glassy Sb0.35Te0.05Se0.6 by r2SCAN+rVV10 (remark: a learned potential made the glass) => density ρ 5.266 g/cm^3, Young's modulus 21.5 GPa, average bond length d_avg 2.652 angstrom, energy of formation ΔEf -0.150 eV atom⁻¹
As2O3 (arsenic trioxide) (P4_2/n) by r2SCAN+rVV10 shifted to the HSE06 gap => lowest photon energy with direct absorption coefficient α_dir ≥ 1 μm⁻¹ 4.84 eV, calculated absorption onset energy minus bandgap 0.14 eV, lowest photon energy with direct absorption coefficient α_dir ≥ 10 μm⁻¹ 5.19 eV, coefficient of direct absorption for 589 nm light 0.00 per μm, η_max of an ideal 0.5 μm thick solar cell (direct transitions only) 0.0 %
CsHB2P2O9 (P21/c) by r2SCAN shifted to the HSE06 gap => n∞ 1.56, ε_inf 2.44, index of refraction n for 589 nm light 1.57, birefringence Δn at long wavelengths 0.019, birefringence Δn at 589 nm 0.020, reciprocal dispersive power 93
Dy2O3 (dysprosium oxide) (P-3m1), O 1s core level by DFT-HSE06 => binding energy relative to the valence band maximum 526.26 eV
Ga2O3 (gallium oxide) (R3m) by DFT-r2SCAN => B0 215 GPa [measured: Ga2O3 (C2/m): bulk modulus = 182.6 GPa (single crystal, resonant ultrasound spectroscopy)]
Tm2In3 (Fdd2) by DFT-r2SCAN => enthalpy of formation -0.54 eV atom⁻¹
K2PbCeS4 (P2/m) by r2SCAN+rVV10 => enthalpy of formation -1.56 eV atom⁻¹
Na2Ga2GeO6 (C2/m), Mg on Ga's site by r2SCAN with HSE06 band edges (remark: further charges may be stable) => no-phonon line energy for electron trapping by the defect in charge state 0 3.59 eV, structural relaxation energy after a defect of charge 0 captures an electron 1.34 eV, average phonon energy for electron capture in charge state 0 60 meV, lower limit of the Huang-Rhys parameter for electron capture at q = 0 22.1, classical barrier for electron capture by multiphonon emission at a center of charge 0 0.95 eV, PL peak position for radiative electron capture by the 0 charge state 2.25 eV
Ho2O2Se (P-3m1), holes by DFT-HSE06 => Seebeck coefficient S at room temperature and doping concentration 1e+18 cm⁻³ 573 μV K⁻¹, Seebeck coefficient S at room temperature and doping concentration 1e+19 cm⁻³ 375 μV K⁻¹, Seebeck coefficient S at room temperature and doping concentration 1e+20 cm⁻³ 187 μV K⁻¹, Seebeck coefficient S at room temperature and doping concentration 1e+21 cm⁻³ 45 μV K⁻¹
K3PtP2 (C2/c) by r2SCAN+rVV10 => density of electronic states at εF 0.13 per eV per atom
KNi2S2 (I4/mmm) by DFT-r2SCAN => occupation n_3p per K atom 6.0, centroid of the occupied K 3p PDOS (EF = 0) -14.67 eV, occupation n_3d per Ni atom 8.7, centroid of the occupied Ni 3d PDOS (EF = 0) -2.42 eV, occupation n_3p per S atom 4.9, centroid of the occupied S 3p PDOS (EF = 0) -4.42 eV
Sr2Co2O5 (Pm) by r2SCAN+U => enthalpy of formation -2.08 eV atom⁻¹
Ca4PI5 (C2/m) by r2SCAN+rVV10 => B/G 1.53, longitudinal speed of sound 3.37 km/s, shear wave velocity 1.99 km/s, average sound velocity 2.21 km/s, θD 201 K, theoretical minimum κL 0.38 W/(m·K)
MgAg2SnSe4 (I-42m), +0.75% biaxial strain in the (110) plane by TPSSh => calculated direct band gap 0.851 eV
BaSrCu2S3 (Pmmn) by the learned potential PET-MAD, at its own relaxed structure and not DFT's => MLIP-relaxed volume 22.15 Å³ per atom, MLIP formation energy (MLIP-relaxed structures) -1.453 eV atom⁻¹, energy relative to competing phases from a machine-learning potential at its own optimized geometries 69 meV per atom
NaTlBeCl4 (P2_1/m) by r2SCAN+rVV10 => beryllium electric field gradient (Vzz) -0.031 ×10²¹ V/m², asymmetry parameter of the electric field gradient at Be 0.29, magnitude of the Be quadrupole coupling constant 0.039 MHz, highest Be NQR frequency 0.020 MHz
CaY7 (Fm-3m) by DFT-r2SCAN => Ca-3d N(EF) per eV per Ca atom 0.39, Y-4d N(EF) per eV per Y atom 0.93
MgHfZrCN2 (P3m1) by DFT-r2SCAN => density ρ 7.79 g/cm^3, signed distance to the hull of all other phases (positive above) 59 meV per atom, energy of cohesion 6.56 eV atom⁻¹, N(EF) 0.05 per eV per atom
Ti4AuGeC2 (P-6m2) by DFT-r2SCAN => average partial charge on titanium by Bader partitioning 1.56 e, average partial charge on gold by Bader partitioning -1.13 e, average partial charge on germanium by Bader partitioning -1.02 e, average partial charge on carbon by Bader partitioning -2.05 e
Zr2PtGa2 (P4/mbm) by DFT-r2SCAN => magnitude of the Ga quadrupole coupling constant 12.9 MHz, highest Ga NQR frequency 7.23 MHz
Rb3Bi2UTe6 (C2/m) by DFT-HSE06 => calculated bandgap energy 1.50 eV
In6Ga (Pbcm) by DFT-r2SCAN => mean absorption cross section per unit volume of a small sphere in water at wavelengths from 400 to 700 nm 3.9 μm² per μm³
1L-InSe supported on ZrC(100) by r2SCAN+rVV10 with HSE06 band edges (remark: this method failed a lab check: a barrier's change between two contacts, against spectra) => n-type SBH 0.087 eV, p-type SBH 2.325 eV
InSn4 (Cmmm) by DFT-r2SCAN => Im ε_inter at ħω = 0.5 eV 99, Im ε_inter at ħω = 0.75 eV 67, Im ε_inter at ħω = 1 eV 46, Im ε_inter at ħω = 1.25 eV 48, Im ε_inter at ħω = 1.5 eV 42, Im ε_inter at ħω = 2 eV 28